Computed values

Task: estimate the r2SCAN result for monoclinic PdTh₂O₅ (palladium thorium oxide) (C2/m, No. 12).
Answer: density 9.45 g/cm³, energy above competing phases 111 meV/atom and cohesive energy 6.93 eV/atom

Q: What does r2SCAN give for rhombohedral CdZn₂InTe₄ (cadmium zinc indium telluride) (R3m, No. 160)?
A: The density is 5.84 g/cm³, the energy above competing phases is 54 meV/atom, the cohesive energy is 2.43 eV/atom and the states at Fermi level is 0.11 per eV per atom.

Q: What does PBEsol give for tetragonal TlPaO₄ (thallium protactinium oxide) (P4̄m2, No. 115)?
A: The volume is 13.2 Å³ per atom.

Task: estimate the PET-MAD-S 1.6 (machine-learned potential) result for cubic Ba₂MgWSe₆ (barium magnesium tungsten selenide) (Fm3̄m, No. 225) (remark: without LO-TO splitting).
Answer: highest zone-center phonon frequency 270 cm⁻¹

Q: What does r2SCAN+rVV10 with independent particles and HSE06's gap give for orthorhombic Cs₂PtP₂ (cesium platinum phosphide) (Cmcm, No. 63) (gap: HSE06, wavelength: 589, thickness: 500)?
A: The electronic permittivity by independent particles is 7.19.

Task: estimate the the Bethe-Salpeter equation (on r2SCAN's bands) result for hexagonal Sr₂CaCl₆ (strontium calcium chloride) (P6̄2m, No. 189).
Answer: binding energy of the lowest singlet exciton by the Bethe-Salpeter equation 0.624 eV, height of the first bright exciton above the lowest singlet 0.000 meV, total oscillator strength of the first bright exciton 0.30 per nm³ and best-polarised oscillator strength of the first bright exciton 0.5 per nm³

Q: What does PET-OMat-S+D3(BJ) (machine-learned potential) give for an atomically thin sheet of rhombohedral Bi₂Te₃ (bismuth telluride) (R3̄m, No. 166) (1 layer)?
A: The cleavage energy is 0.40 J/m².

Q: What does LDA give for CrB-type ScSi (remark: doubtful)?
A: The mean Fermi velocity is 4.219 10⁵ m/s.

Task: estimate the HSE06 result for rhombohedral CdAl₂O(BO₃)₂ (R32, No. 155).
Answer: calculated least direct gap 5.48 eV

Task: estimate the TASK result for TiSiO4 (P21/c).
Answer: mean electron effective mass 1.63 electron masses

In the lab, unstrained ZnS (P63mc) shows a hole mass of 1.4 m_e (along c, top).
Q: What does vdW-DF give for wurtzite ZnS (P63mc) (-3% uniaxial strain along [0001])?
A: The hole mass (harmonic mean over directions) is 0.397 m_e, the energy relative to the unstrained cell is 5.437 meV/atom and the uniaxial stress, positive in tension is -2.924 GPa.

Q: What does PET-OMAD-S (machine-learned potential) give for IrPd3 (Pm-3m)?
A: The formation energy is 0.13 eV per atom.

Q: What does LAK give for pyrite-type OsS₂?
A: The calculated smallest direct gap is 0.461 eV.

Q: What does r2SCAN+U+rVV10 give for orthorhombic VF₄ (vanadium fluoride) (Pmna, No. 53)?
A: The largest atomic moment is 0.75 μB, the magnetisation is 0.00 T and the lead of parallel spins over the best other order is -8 meV per magnetic atom.

Q: What does phonons alone in r2SCAN, at 300 K give for V3BN (Cmcm)?
A: The mean free path of electrons at 300 K in r2SCAN is 4.5 nm.

Q: What does PBEsol, at 300 K with vibrations give for Cr2AlC MAX phase (P63/mmc)?
A: The volume at 300 K with vibrations by PBEsol is 10.89 Å³ per atom.

Task: estimate the strained cells' stresses (PBEsol) result for tetragonal AgErTe₂ (silver erbium telluride) (P4̄2₁m, No. 113).
Answer: longitudinal modulus, as AMSET was given it 80 GPa

Q: What does r2SCAN give for EuSO4 (I41/amd)?
A: The formation energy is -2.32 eV per atom.

Q: What does r2SCAN+U fit to orders, mean field give for rhombohedral RbTlFe₂O₄ (rubidium thallium iron oxide) (R3̄, No. 148) (transition: Néel)?
A: The mean-field Néel temperature by the fit to orders is 1285 K.

Q: What does HSE06 give for cubic perovskite RbPbF₃ (Pm3̄m, No. 221)?
A: The calculated least direct gap is 3.97 eV.

Task: estimate the HSE06+D3 result for monoclinic CsSbO₂ (C2/c, No. 15).
Answer: calculated least direct gap 3.50 eV, density 5.28 g/cm³ and energy above competing phases -46 meV/atom

Q: What does WC give for rhombohedral NaAsCO (R3m, No. 160) (remark: doubtful: it includes the strain energy of another functional's geometry)?
A: The formation energy is -0.35 eV per atom.

Task: estimate the r2SCAN result for the (101) surface of orthorhombic OsIr intermetallic (Pmma, No. 51).
Answer: surface energy 3.24 J/m²

Measurements on unstrained AlP (zincblende, F-43m) find a smallest direct gap of 3.62 eV (298 K).
Q: What does HSE06@PBE give for zinc-blende AlP (F-43m) (+2% uniaxial strain along [001])?
A: The calculated smallest direct gap is 4.034 eV.

Q: What does r2SCAN give for tetragonal YMnSi (yttrium manganese silicide) (P4/nmm, No. 129)?
A: The shear modulus is 66 GPa and the Young's modulus is 158 GPa.

Task: estimate the r2SCAN result for orthorhombic YFe₂AsN (Cmcm, No. 63).
Answer: density 6.83 g/cm³, energy above competing phases 27 meV/atom, cohesive energy 5.02 eV/atom and states at Fermi level 0.27 per eV per atom

When Lu (P63/mmc) is measured, the band gap is 0 eV (a metal, no gap).
Q: What does LAK give for hexagonal close-packed Lu?
A: The calculated band gap is 0.00 eV.

Task: estimate the r2SCAN result for tetragonal Ba₂YTaO₆.
Answer: volume 15.1 Å³ per atom

Experimentally, Ga2O3 (α (corundum), R-3c) at ambient pressure has a smallest direct gap of 5.3 eV.
Task: estimate the PBE result for alpha-Ga₂O₃ (at 3 GPa).
Answer: calculated smallest direct gap 2.569 eV

Q: What does r2SCAN+rVV10 give for cubic MgZrRu₂ intermetallic (Fm3̄m, No. 225)?
A: The share of sunlight that a flat surface absorbs is 36 %, the plasmonic quality −ε1/ε2 at 633 nm is 0.38, the reflectance at 633 nm is 44 %, the transmittance of daylight through a film 10 nm thick is 44 %, the contrast of the reflectance between polarisations at 633 nm is 0 points and the mean ε2 of the transitions between bands from 800 to 2500 nm is 60.0.

Experimentally, unstrained InP (F-43m) has a hole mass of 0.6 m_e (298 K, density-of-states).
Q: What does PBEsol give for InP (indium phosphide) (-0.75% biaxial strain in the (001) plane)?
A: The hole mass (harmonic mean over directions) is 0.114 m_e, the energy relative to the unstrained cell is 0.820 meV/atom and the mean in-plane stress, positive in tension is -0.680 GPa.

Q: What does PET-OMat-S (machine-learned potential) give for Liᵢ× in rhombohedral ScBi₂AlO₆ (scandium bismuth aluminum oxide) (R3, No. 146) (40-atom cell, from the pure elements)?
A: The formation energy is 0.05 eV.